At the r2SCAN level, HfNiCu (space group Cmcm) shows a field gradient Vzz (Hf) of 7.44 ×10²¹ V/m², a field gradient's asymmetry (Hf) of 0.60, a quadrupole coupling size (Hf) of 606 MHz, a highest NQR line (Hf) of 125 MHz, a field gradient Vzz (Ni) of 2.21 ×10²¹ V/m² and a field gradient's asymmetry (Ni) of 0.70. According to r2SCAN, Mn4SbAs3 (space group #187) has a log moment slope with log volume of 0.81 and a hydrostatic bulk modulus of 57.3 GPa. At the r2SCAN+SOC level, Ag2ScInO4 (space group #164) (remark: The undoped crystal's own electrons and holes change the coefficient by 10 μV/K or more up to 10¹⁸ per cm³ at 900 K, and the second set's often at heavier doping and lower temperature too. Those values hang on the gap, and on giving electrons and holes the same relaxation time. r2SCAN usually makes a gap too narrow. HSE06 gives these bands a gap of 2.16 eV) shows a undoped Seebeck coefficient (a, 900 K) of -302 μV/K and a undoped Seebeck coefficient (c, 900 K) of -490 μV/K. At the r2SCAN level, AcSnSbO6 (space group P-31c) shows an energy above hull of 0.0 meV/atom, a cohesive energy of 5.30 eV/atom, a density of 6.95 g/cm³ and a formation energy with spin-orbit coupling of -2.365 eV/atom. At the r2SCAN level, Hf2CSb (space group #166) shows a wavelength (dip in reflectance) of 400 nm and a reflectance (dip in reflectance) of 36 %. According to r2SCAN, NaVO2F2 (space group P21) has a strongest infrared line of 583 cm-1, a strongest infrared line's intensity of 1866 km/mol, a total infrared intensity of 4851 km/mol and a highest polar longitudinal frequency of 1095 cm-1. At the r2SCAN+U+rVV10 level, Li6TiI8 (space group #166) shows a sizes of spin moments (with spin-orbit coupling, Ti) of 1.71 μB. According to r2SCAN+rVV10, RhF6 (space group Pnma) has a distance to the next valence band of its spin of 0.00 eV. At the LDA level, a two-dimensional crystal of SnCl2 (space group #12) (1-layer-thick film) shows a cleavage energy of 0.38 J/m2. At the r2SCAN+rVV10 level, C22H20CuN4O6 (space group #2) shows a volume of 9.3 Å³/atom. According to r2SCAN, AlGa3N3P (space group Cm) has a lowest optical phonon at the zone centre (negative if imaginary) of 110.5 cm⁻¹. Experimentally, RuSb2 (Pnnm) has a smallest direct gap of 0.79 eV (orthorhombic marcasite-type, single crystal, along c, infrared reflectivity). According to HSE06, marcasite-type RuSb2 has a calculated smallest direct gap of 0.949 eV. According to HSE06, GaGeAsSe (space group #156) has an electronic permittivity of 8.78, a refractive index of 2.96, a birefringence of 0.455, a reflectance below the gap of 0.245 and an electronic polarisability of 16.8 Å³ per formula unit. According to r2SCAN+SOC, conduction electrons in ZnBe3Se4 (space group #215) has a Seebeck coefficient at 900 K (doping 1e+18 per cm³) of -635 μV/K, a Seebeck coefficient at 900 K (doping 1e+19 per cm³) of -438 μV/K, a Seebeck coefficient at 900 K (doping 1e+20 per cm³) of -244 μV/K and a Seebeck coefficient at 900 K (doping 1e+21 per cm³) of -92 μV/K. According to r2SCAN, ScNiPb (space group P-62m) has a nearest neighbours (Ni–Pb) of 2.69 Å and a nearest neighbours (Sc–Ni) of 2.88 Å. According to r2SCAN, Mg3Ni2Ag (space group #123) has a resistivity times mean free path along worst axis of 12.3 ×10⁻¹⁶ Ω m².